We ran r2SCAN+rVV10 on tantalum triselenide in P21/m, #11 (T/K = 300) and found that its frequency at which the normalised accumulated lattice thermal conductivity for 100 nm crystallites reaches 50% is 54 1/cm and its frequency at which the normalised accumulated lattice thermal conductivity for 100 nm crystallites reaches 90% is 158 1/cm.
We ran DFT-PBEsol on PtCaAs in P-6m2, #187 and found that its density of states within about 0.2 eV of the Fermi energy is 0.439 states/eV per atom, its direction-averaged Drude plasma frequency is 5.103 eV, its free-carrier plasma energy in the ab plane is 5.746 eV, its free-carrier plasma energy in the c direction is 3.476 eV, its direction-averaged ρλ is 13.73 10⁻¹⁶ Ω m² and its ρλ figure of merit for basal-plane transport is 11.73 10⁻¹⁶ Ω m².
We ran DFT-r2SCAN on Cs2AgCl7 in I4/mmm (+2.4% uniaxial strain along [001], other dimensions held) and found that its calculated minimum direct band gap is 1.131 eV.
When a-(Al2O3)0.532(HfO2)0.387(Y2O3)0.081 is calculated with r2SCAN+rVV10 (remark: a learned potential made the glass), the specific heat capacity in the harmonic approximation at 100 K is 0.161 J g⁻¹ K⁻¹, the specific heat capacity in the harmonic approximation at 150 K is 0.262 J g⁻¹ K⁻¹, the specific heat capacity in the harmonic approximation at 200 K is 0.348 J g⁻¹ K⁻¹, the specific heat capacity in the harmonic approximation at 250 K is 0.417 J g⁻¹ K⁻¹, the specific heat capacity in the harmonic approximation at 300 K is 0.470 J g⁻¹ K⁻¹ and the specific heat capacity in the harmonic approximation at 400 K is 0.542 J g⁻¹ K⁻¹.
When VNa3B6O13 in P212121, #19 is calculated with DFT-PBEsol, the atomic volume is 10.7 A^3/atom. Experiment gives it a volume of 10.77 Å³/atom (273 K, diffraction).
When n-type carriers in SnAg2Se2S in Cmc21, #36 is calculated with HSE06 + SOC, the thermopower S with 1e+18 carriers/cm³ at 900 K is -359 μV/K, the thermopower S with 1e+19 carriers/cm³ at 900 K is -194 μV/K and the thermopower S with 1e+20 carriers/cm³ at 900 K is -70 μV/K.
When BiTeO4 in Cc is calculated with DFT-r2SCAN, the second-order elastic constant C44 is 43.7 GPa, the second-order elastic constant C55 is 49.8 GPa, the second-order elastic constant C66 is 44.1 GPa, the second-order elastic constant C15 is -0.4 GPa, the second-order elastic constant C25 is -1.6 GPa and the second-order elastic constant C35 is 11.6 GPa.
When Sn5Ga in Cmmm, #65 is calculated with DFT-r2SCAN, the average QTAIM atomic volume of Ga is 21.0 Å3 and the average QTAIM atomic volume of Sn is 26.8 Å3.
We ran DFT-HSE06 on NdCeBr5 in P21/m, #11 (remark: 4f levels left out) and found that its calculated Eg is 0.73 eV.
We ran r2SCAN+SOC on the (100) surface of SrPtCuAs2 in P4/nmm (8.7 Å film) (remark: doubtful: it includes the strain energy of another functional's geometry) and found that its E_surf is 0.80 J/m².
When AlWO4 in C2/m, #12 (+3% (100) biaxial strain) is calculated with r2SCAN-L (remark: doubtful), the hole conductivity effective mass (directional harmonic mean) is 4.911 m0.
We ran DFT-r2SCAN on Ga3Rh4La2Ge in P-4m2, #115 and found that its enthalpy of formation is -0.89 eV/atom.
We ran r2SCAN+rVV10 with HSE06 band edges on GeTe (11-20) [R3m] deposited on KNdTe2 (10-11) [R-3m] (remark: 4f levels left out) and found that its VBO (GeTe − KNdTe2) is 0.73 eV.
We ran DFT-r2SCAN on Sn2Rh4La3 in C2/m, #12 and found that its L* is 76, its colour parameter a* is -1, its b* coordinate in CIELAB colour space is -1 and its C* (CIELAB color) is 2.
We ran DFT-r2SCAN on Co2LuLaSi2 in Imma, #74 (uniaxial strain ε = -2.4% along [100]) and found that its lowest zone-center optical phonon frequency (negative if imaginary) is 90.86 1/cm.
When In5Sc3O12 in R-3, #148 (temperature: 300) is calculated with Boltzmann equation in r2SCAN, the average κL (r2SCAN, 300 K) is 8.7 W/(m·K), the minimum principal component of κph(300 K) from the BTE at the r²SCAN level is 8.63 W/(m·K), the ratio of largest to smallest principal lattice thermal conductivity at 300 K from the phonon Boltzmann equation at the r²SCAN level is 1.02, the r2SCAN BTE mode-averaged phonon linewidth normalized by frequency at 300 K is 1.58 % and the ratio of coherence conductivity κc to total lattice thermal conductivity κL at 300 K (BTE with the r2SCAN functional) is 7.61 %.
When SrAl3 in P63/mmc is calculated with DFT-r2SCAN, the real part ε1 of the complex permittivity for 633 nm light is -3.9 and the Im(ε) at 633 nm is 22.
We ran r2SCAN+rVV10 on GdBr2Cl in C2/m, #12 and found that its largest spin magnetic moment in an atom-centered sphere is 6.95 μB.
We ran DFT-r2SCAN on NbZn3/GaN (000-1) and found that its interfacial energy σ is 1.11 J/m².
We ran DFT-r2SCAN on InRh2 in Pnma, #62 and found that its Rh 4d partial density of states at the Fermi level per eV per Rh atom is 1.22, its In 5s partial density of states at the Fermi level per eV per In atom is 0.073 and its In 5p partial density of states at the Fermi level per eV per In atom is 0.16.
We ran r2SCAN+rVV10 on C8H4Cl2S8 in C2/m, #12 and found that its L* is 39, its colour parameter a* is -1, its b* coordinate in CIELAB colour space is -11 and its C* (CIELAB color) is 11.
We ran DFT-r2SCAN on Sn2Pt2Mg3 in P63/mmc, #194 and found that its 450 nm reflectance is 58 %, its 550 nm reflectance is 62 %, its 633 nm reflectance is 58 % and its 650 nm reflectance is 60 %.
When NiAg2GeS4 in P1, #1 is calculated with DFT-r2SCAN, the Curie-Weiss temperature θCW is -54 K.
When Mn2SrCl6 in P-31m, #162 is calculated with DFT-HSE06, the calculated Eg is 5.15 eV.
When Mg2Ag3Ge in P63/mmc is calculated with DFT-r2SCAN, the average QTAIM atomic volume of Mg is 7.5 Å3, the average QTAIM atomic volume of Ag is 24.2 Å3 and the average QTAIM atomic volume of Ge is 23.6 Å3.
When IrMnZnO6 in P-31c, #163 (T/K = 600) is calculated with r2SCAN+U, the κL along a is 4.8 W/(m·K), the κL along b is 4.8 W/(m·K) and the c-axis phonon thermal conductivity kph is 2.6 W/(m·K).
We ran PET-OMAD-S (machine-learned potential) on Ta2GaB in R3m (on the lattice of Ta2GaC) and found that its lowest zone-center optical phonon frequency (negative if imaginary) is 116.1 1/cm.
We ran r2SCAN+D3(BJ) on SnVSe3Te in Pm, #6 and found that its enthalpy of formation is -0.49 eV/atom.
We ran r2SCAN+rVV10 on an AlF3 (0001) [R-3c]/Ta2O5 (100) [C2/c] junction and found that its smallest cross-interface atomic separation is 1.81 Å.
When AlNaRb2H6 in Fm-3m, #225 is calculated with DFT-r2SCAN, the average QTAIM atomic volume of Rb is 25.3 Å3, the average QTAIM atomic volume of Na is 10.0 Å3, the average QTAIM atomic volume of Al is 4.8 Å3 and the average QTAIM atomic volume of H is 12.7 Å3.
We ran DFT-r2SCAN on Ga2Cu2SeS3 in C2, #5 and found that its powder SHG coefficient is 20.8 pm/V, its max. d_SHG (all polarizations parallel) is 35.4 pm/V and its nonlinear optical Miller delta δM is 0.064 pm/V.
We ran DFT-r2SCAN on the (111) Tl5Tb3 surface in Cmcm, #63 (Tl-terminated, with Tl and Tb beneath) and found that its mean of the two principal surface stresses (tension positive) is 1.3 N/m.